| Formula | Symmetry | Case | Functional | Remark | Result | observed |
|---|---|---|---|---|---|---|
| Be2C | Fm-3m | at 300 K | r²SCAN | - | upper cut-off frequency enclosing 50% of the integrated spectral thermal conductivity κ(ω) for 100 nm grains 419 1/cm; upper cut-off frequency enclosing 90% of the integrated spectral thermal conductivity κ(ω) for 100 nm grains 633 1/cm | - |
| K4BaU3O12 | Im-3m | electron carriers | r2SCAN with spin–orbit coupling | The undoped crystal's own electrons and holes change the coefficient by 10 μV/K or more up to 10¹⁸ per cm³ at 900 K, and the second set's often at heavier doping and lower temperature too. Those values hang on the gap, and on giving electrons and holes the same relaxation time. r2SCAN usually makes a gap too narrow; The electrons are so heavy that they may hop rather than move in bands, which the calculation assumes | highest power factor normalised by the relaxation time at room temperature 2.9 ×10¹⁰ W/(m K² s); highest power factor normalised by the relaxation time at 600 K 4.0 ×10¹⁰ W/(m K² s); highest power factor normalised by the relaxation time at 900 K 5.1 ×10¹⁰ W/(m K² s) | - |
| Cs2RbOF | Cmcm | - | r2SCAN+rVV10 shifted to the HSE06 gap | - | index of refraction along a at a wavelength of 589 nm 1.82; index of refraction along b at a wavelength of 589 nm 1.81; refractive index along the c axis at 589 nm 1.72 | - |
| AuGeSiP3 | Cm | - | r²SCAN | may be too low, without LO-TO splitting | upper limit of the phonon spectrum 495 1/cm | - |
| Zr2SnN | P63/mmc | - | GGA-PBEsol | - | K_0 153 GPa | - |
| Nb4Al2CN | P-31m | - | PET-OMat-S (machine-learned potential) | - | ΔE_f -0.62 eV/atom | - |
| CaYON | P4/mmm | - | r2SCAN shifted to the HSE06 gap | - | n_⊥c (λ = 589 nm) 2.76; refractive index along the c axis at 589 nm 2.33 | - |
| Y_Ni substitutional defect at the interface between NiSi(001) and Si(001) | - | 1.12 × 10¹⁴ atoms per square centimeter | HSE | another sort of site lies lower; the contact is strongly strained; an idealized interface; the same calculation in r2SCAN failed its lab check | segregation energy from bulk NiSi -3.52 eV | - |
| Ba2RuNbO6 | Fm-3m | - | r²SCAN | - | magnetic moment 0.10 μB per atom | - |
| BeZn3S2Se2 | R3m | (11-20) surface, 7.6 Å film | r2SCAN+D3(BJ)-ATM | - | surface energy 0.58 J m⁻² | - |
| Pr3RuI3 | P21/m | 99Ru Mössbauer spectrum | r2SCAN+rVV10 | - | chemical isomer shift of Ru relative to ruthenium metal 0.44 mm/s | - |
| Sr2HfSnO6 | Fm-3m | - | r²SCAN | - | electron band mass 0.37 m0 | - |
| Na2RaP2 | I4/mmm | - | r2SCAN+rVV10 | - | zz component of the P electric-field-gradient tensor in its principal axis system 12.1 ×10²¹ V/m²; P-site field-gradient asymmetry parameter 0.00 | - |
| ScZrN2 | P4/mmm | -1.5% strain applied along the [110] axis | optPBE-vdW | - | lowest zone-centre optic mode frequency (negative when imaginary) 232.3 1/cm | - |
| SrAt2·2H2O | C2/c | - | r2SCAN with spin–orbit coupling | - | bandgap (r2SCAN, SOC included) 2.09 eV | - |
| Zr6CN4O | C2 | biaxial ε_∥ = -3%, (001) plane | r²SCAN | - | density of states within about 0.4 eV of the Fermi energy 0.284 states/eV per atom; strain energy E_s 32.56 meV/atom; mean in-plane stress (negative in compression) -14.49 GPa | - |
| SrP3N6H | P21/c | - | r²SCAN | - | energy separation ΔE to the next valence band 0.00 eV | - |
| CaAgAl3 | Cmcm | - | r²SCAN | - | interband ε_2 at 0.5 eV 61; interband ε_2 at 0.75 eV 37; interband ε_2 at 1 eV 20; interband ε_2 at 1.25 eV 15; interband ε_2 at 1.5 eV 19; interband ε_2 at 2 eV 22 | - |
| AgPF6 | R-3m | - | HSE | - | theoretical energy gap 5.80 eV | - |
| C18H32N8O2 | P-1 | - | r2SCAN+rVV10 | - | shear elastic modulus 6.2 GPa; E 16.3 GPa; Poisson ratio 0.31; theoretical density 1.31 g/cc; bulk modulus 13.4 GPa; A_U 3.6 | - |
| Y2Cu4ZnGe3 | P-4m2 | - | r²SCAN | - | mean atomic volume 16.5 Å^3/atom | - |
| Fe5Ir (101) surface | P4/mmm | 8.0-Å-thick slab | r²SCAN | - | surface energy 2.63 J m⁻² | - |
| α-tin(II) sulfide (100) surface | Pnma | - | r2SCAN+rVV10 | - | E_vac − E_VBM 4.60 eV | surface ionisation energy = 4.71 eV (single crystal, (100) face, XPS valence band edge and secondary electron cutoff) |
| EuPt4Ge12 (100) surface | Im-3 | - | RPBE | - | E_ad of H using RPBE 0.06 eV; RPBE-calculated adsorption energy E_ads for CH3 0.59 eV; E_ads(H) − E_ads(CH3) (RPBE) -0.53 eV | - |
| Ca2MgNi4Sb3 | P-4m2 | - | r²SCAN | - | ΔE_f -0.53 eV/atom | - |
| CuTi(PO4)2 | P21/m | - | r²SCAN | - | mean atomic volume 11.7 Å^3/atom | - |
| CaTa4O11 | P6322 | - | DD-r2SCANH with spin-orbit coupling | - | theoretical energy gap 5.66 eV | band gap = 4.5 eV (optical transmission) |
| Ca2CoSbO6 | P21/c | (001) surface, ending in 2 O over CoSb, from the bulk band edges | r2SCAN+U | - | surface EA 4.93 eV | - |
| DyOs2Si2 | I4/mmm | neutral Dy vacancy, Dy-rich | r²SCAN | - | E_form 5.20 eV | - |
| K2RuCl6 | C2/m | - | r2SCAN+rVV10 | - | hull distance 0.0 meV/atom; atomization energy per atom 3.37 eV/atom; theoretical density 2.90 g/cc | K2RuCl6 (Fm-3m): density = 2.782 g/cm³ |
| Ca-terminated CaZrO3(010) with a Ni(111) overlayer | - | - | r2SCAN+rVV10 with HSE06 band edges | - | Schottky barrier height for electrons 2.29 eV | - |
| InAlSnF6 | Cm | - | r2SCAN+rVV10 | - | vib. free energy (50 K) 47 meV/atom; vib. free energy (100 K) 44 meV/atom; vib. free energy (200 K) 27 meV/atom; vib. free energy (298 K) 1 meV/atom; vib. free energy (600 K) -116 meV/atom; vib. free energy (1000 K) -330 meV/atom | - |